- Hf4GaGeC2 (space group P-6m2, no. 187): DFT (PBEsol) (remark: without LO-TO splitting) top zone-centre optical mode 607 cm^-1
- orthorhombic CsPbBr3 (space group Pnma, no. 62): HSE06 hybrid DFT (remark: without LO-TO splitting) top zone-centre optical mode 146 cm^-1
- InAlPAs (space group P3m1, no. 156): DFT (PBEsol) (remark: without LO-TO splitting) top zone-centre optical mode 407 cm^-1
- BaCr5Se8 (space group C2/m, no. 12): r2SCAN meta-GGA (remark: has imaginary modes; without LO-TO splitting) top zone-centre optical mode 281 cm^-1
- GaPOSe3 (space group P1, no. 1): r2SCAN meta-GGA (remark: without LO-TO splitting) top zone-centre optical mode 962 cm^-1
- Rb2Co2O3 (space group Pnma): r2SCAN+U (remark: has imaginary modes; without LO-TO splitting) top zone-centre optical mode 762 cm^-1
- YTlSeTe (space group P-6m2, no. 187): PET-OMat-S (machine-learned potential) (remark: without LO-TO splitting) top zone-centre optical mode 202 cm^-1
- ε-Cu3Sb: r2SCAN meta-GGA (remark: without LO-TO splitting) top zone-centre optical mode 204 cm^-1
- BaSrGa (space group F-43m, no. 216): HISS (remark: without LO-TO splitting) top zone-centre optical mode 102 cm^-1
- GeSi2S6 (space group C2/c, no. 15): r2SCAN meta-GGA (remark: without LO-TO splitting) top zone-centre optical mode 569 cm^-1
- MoAu7 (space group P-6m2): HSE06 hybrid DFT (remark: without LO-TO splitting) top zone-centre optical mode 178 cm^-1
- K2TlPO4 (space group I-42m, no. 121): DFT (PBEsol) (remark: without LO-TO splitting) top zone-centre optical mode 951 cm^-1
- CaScAu2Ga2 (space group P-3m1): HSE06 hybrid DFT (remark: without LO-TO splitting) top zone-centre optical mode 225 cm^-1
- HfZr4S3Se7 (space group P3m1, no. 156), +2% uniaxial strain along [11-20]: rVV10 (remark: without LO-TO splitting) top zone-centre optical mode 299 cm^-1
- CO2 (space group Pbcn, no. 60): CHGNet 0.3.0+D3(BJ) (machine-learned potential) (remark: without LO-TO splitting) top zone-centre optical mode 2320 cm^-1 [expt.: CO2 (alpha-CO2 (cubic), Pa-3): highest zone-centre phonon = 2344 cm⁻¹ (film, 65 K, infrared transmission spectroscopy)]
- C2H6Zn (space group P2_1/c, no. 14), at 1.5 GPa: r2SCAN+D3(BJ) (remark: without LO-TO splitting) top zone-centre optical mode 3129 cm^-1
- In2Al2N3As (space group Pmm2), on the lattice of Ga2Al2N3As: HSE06 hybrid DFT (remark: without LO-TO splitting) top zone-centre optical mode 773 cm^-1
- NbRh2 (space group P6_3/mmc, no. 194): HSE06 hybrid DFT (remark: without LO-TO splitting) top zone-centre optical mode 226 cm^-1
- Cu2In2B (space group Immm): PET-MAD-S 1.6 (machine-learned potential) (remark: without LO-TO splitting) top zone-centre optical mode 454 cm^-1
- Sr2CuO2Cl (space group R-3m, no. 166): PET-OMAD-S (machine-learned potential) (remark: without LO-TO splitting) top zone-centre optical mode 646 cm^-1
- Sr2CrTaO6 (space group Fm-3m): PBEsol+U (remark: has imaginary modes; without LO-TO splitting) top zone-centre optical mode 860 cm^-1
- TlInCl3 (space group R3, no. 146), +1.5% biaxial strain in the (0001) plane, other dimensions held: DFT (PBEsol) (remark: without LO-TO splitting) top zone-centre optical mode 244 cm^-1
- PdNi5 (space group Cmmm): EAM (force field) (remark: without LO-TO splitting) top zone-centre optical mode 293 cm^-1
- SrV3O7 (space group Pnma, no. 62): r2SCAN+U (remark: without LO-TO splitting) top zone-centre optical mode 1059 cm^-1
- Nb3Au (space group Pm-3n), +1.5% biaxial strain in the (111) plane: r2SCAN meta-GGA (remark: without LO-TO splitting) top zone-centre optical mode 216 cm^-1
- Cd3MgS3Se (space group R3m, no. 160): r2SCAN meta-GGA (remark: without LO-TO splitting) top zone-centre optical mode 327 cm^-1
- orthorhombic BiB3O6: r2SCAN meta-GGA (remark: without LO-TO splitting) top zone-centre optical mode 1328 cm^-1 [expt.: BiB3O6 (C2): highest zone-centre phonon = 1484 cm⁻¹ (single crystal, 300 K, polarized infrared reflectivity)]
- In2Ga2STe3 (space group P3m1), +3% biaxial strain in the (0001) plane: r2SCAN+D3(BJ) (remark: without LO-TO splitting) top zone-centre optical mode 277 cm^-1
- Ba2N2H (space group C2/c, no. 15): PET-OMat-S (machine-learned potential) (remark: without LO-TO splitting) top zone-centre optical mode 1327 cm^-1
- Mg2CdZnO4 (space group P3m1), +2.4% biaxial strain in the (0001) plane: DFT (PBEsol) (remark: without LO-TO splitting) top zone-centre optical mode 585 cm^-1
- CaPdSi (space group P21/c): r2SCAN meta-GGA (remark: without LO-TO splitting) top zone-centre optical mode 378 cm^-1
- FeCoNi2 (space group I4/mmm, no. 139): PET-OMat-S (machine-learned potential) (remark: without LO-TO splitting) top zone-centre optical mode 275 cm^-1